{"formula": "Hg2OCl", "sg": "C2/c", "xc": "DFT-r2SCAN", "cell volume per atom [Å³ per atom]": 20.8, "experiment": "volume = 20.13 Å³/atom (diffraction)"}
{"formula": "Ge1 Li2 Pb1 Se4", "sg": "I-42m, #121", "xc": "DFT-r2SCAN", "cell volume per atom [Å³ per atom]": 24.0}
{"formula": "F11 La1 Pd2", "sg": "I4/mcm, #140", "xc": "DFT-r2SCAN", "cell volume per atom [Å³ per atom]": 14.8}
{"formula": "NbZnNO", "sg": "P4/nmm", "xc": "DFT-PBEsol", "cell volume per atom [Å³ per atom]": 10.7}
{"formula": "Hf1 N1 Sc2", "sg": "Immm, #71", "xc": "PET-OMat-S (machine-learned potential)", "cell volume per atom [Å³ per atom]": 18.0}
{"formula": "ordered Sn0.375Ge0.25Si0.375", "sg": "P3m1, #156", "case": "P = 0.5 GPa", "xc": "DFT-r2SCAN", "cell volume per atom [Å³ per atom]": 25.8}
{"formula": "Al2 As3 In4 P3", "sg": "P3m1, #156", "case": "P = 4 GPa", "xc": "DFT-HSE06", "cell volume per atom [Å³ per atom]": 23.9}
{"formula": "Y4MnS7", "sg": "Cm", "xc": "DFT-r2SCAN", "cell volume per atom [Å³ per atom]": 22.0}